[Eliashberg theory (on r2SCAN's linear response, with PBEsol's spin-orbit correction)] Sc5SnTe5 in C2/m: Sommerfeld coefficient γ in r2SCAN, with any correction for spin-orbit coupling = 8.65 mJ/(mol K²), superconducting temperature by anisotropic Eliashberg theory in r2SCAN, with any correction for spin-orbit coupling = 0.0 K, electron-phonon coupling λ in r2SCAN, with any correction for spin-orbit coupling = 0.16, superconducting temperature by isotropic Eliashberg theory in r2SCAN, with any correction for spin-orbit coupling = 0.0 K, product of λ and the phonons' mean square energy = 64.7 meV², logarithmic mean energy of the phonons that couple in r2SCAN, with any correction for spin-orbit coupling = 16.4 meV
[r2SCAN+U] tetragonal CuMg3O4 in I4/mmm: volume = 9.3 Å³ per atom
[r2SCAN, from the optical spectrum] TbMn4Al8 in I4/mmm: plasma energy of the free electrons = 2.65 eV
[r2SCAN] orthorhombic RuCuZn6 in Cmmm: states at the Fermi level per eV per atom of its element (Ru 4d) = 1.20, states at the Fermi level per eV per atom of its element (Cu 3d) = 0.073, states at the Fermi level per eV per atom of its element (Zn 3d) = 0.011
[r2SCAN with HSE06 band edges] carlfriesite (CaTe3O8), substitutional nitrogen on the oxygen site, site 8f at 0.1 0.09 0.41: unpaired electrons (charge +3) = 0.00, unpaired electrons (charge +2) = 1, unpaired electrons (charge +1) = 0.00, unpaired electrons (charge 0) = 1, unpaired electrons (charge -1) = 0.00
[HSE06+D3] ZnCr2O4 in Fd-3m: isotropic shear modulus = 82.4 GPa, isotropic Young's modulus = 219 GPa, isotropic Poisson's ratio = 0.326, elastic constant C11 = 293 GPa, elastic constant C12 = 168 GPa, elastic constant C13 = 168 GPa
[HSE06] tetragonal Ba2AgPuO6 in I4/m: calculated band gap = 2.21 eV
[r2SCAN+U+rVV10] K2VCl4F2 in C2/m: electron mass (at 18° from the normal to the bc plane) = 14 m_e, electron mass (along b) = 19 m_e, electron mass (at 18° from c) = 20 m_e
[r2SCAN] orthorhombic Li2PdH5 in Cmcm: field gradient Vzz (Li) = 0.07 ×10²¹ V/m², field gradient's asymmetry (Li) = 0.56, quadrupole coupling size (Li) = 0.068 MHz, highest NQR line (Li) = 0.036 MHz, field gradient Vzz (Pd) = 3.45 ×10²¹ V/m², field gradient's asymmetry (Pd) = 0.10
[r2SCAN] 4H-SiC–amorphous Ga0.8Sr0.2O1.4 interface (remark: a learned potential made the glass): insulator density = 4.686 g/cm³, insulator's optical permittivity = 3.175
[r2SCAN+rVV10] amorphous Ge43Te33Se24 (remark: a learned potential made the glass; this method failed its lab check; its conductivities tend to be low): Allen-Feldman thermal conductivity (600 K) = 0.160 W/(m K)
[SG4] CaAsS3 in R-3: mean electronic relative permittivity = 4.912, long-wavelength refractive index (mean over directions) = 2.216, birefringence (extraordinary less ordinary index) = -0.314
[the study of a defect in HSE06 (with r2SCAN+rVV10's lattice and size correction)] orthorhombic ordered W0.5Mo0.5S2 in Pmma, sulfur vacancy: defect's acceptor level by HSE06, above the valence-band top = 0.85 eV, defect's deepest level by HSE06, from the nearer band edge = 0.63 eV
[r2SCAN+U] monoclinic CoTi(SO4)3 in Cc: elastic constant (C46) = -14.4 GPa
[r2SCAN] rhombohedral In7N3Sb4 in R3, at 2 GPa (remark: without LO-TO splitting): top optical phonon = 499 cm⁻¹
[PET-OMat-S+D3(BJ) (machine-learned potential)] Rb2TiCl4Br2 in I4/mmm: lowest optical phonon at the zone centre (negative if imaginary) = 25.82 cm⁻¹
[PBEsol] seifertite (SiO2) in Pbcn: volume = 7.7 Å³ per atom [measured: SiO2 (P3121): volume = 12.58 Å³/atom (diffraction)]
[r2SCAN] hexagonal LaCo4Cu in P-6m2: nearest neighbours (Co–Co) = 2.47 Å, nearest neighbours (Co–Cu) = 2.48 Å, nearest neighbours (La–Co) = 2.90 Å
[r2SCAN] CuZr2S4 in Fd-3m: volume = 20.1 Å³ per atom
[r2SCAN+rVV10] AcNiSb in P63/mmc: nearest neighbours (Ni–Sb) = 2.57 Å, nearest neighbours (Ac–Ni) = 3.40 Å
[GFN1-xTB (tight binding)] rhombohedral In5NP4 in R3m, +1.5% uniaxial strain along [0001]: volume = 25.0 Å³ per atom
[r2SCAN] rhombohedral PdSnF6 in R-3, at 300 K: lattice thermal conductivity within one 100 nm grain (a) = 3.6 W/(m K), lattice thermal conductivity within one 100 nm grain (b) = 3.6 W/(m K), lattice thermal conductivity within one 100 nm grain (c) = 4.9 W/(m K)
[r2SCAN] Li2CdSiO4 in Pmn21, at 300 K: frequency below which heat is carried in 100 nm grains (50%) = 68 cm-1, frequency below which heat is carried in 100 nm grains (90%) = 225 cm-1
[r2SCAN with HSE06 band edges] 2H-BaNiO3, oxygen self-interstitial, in the growth that favours it most (remark: further charges may be stable): formation energy with Fermi level at valence band top (charge 0) = 2.49 eV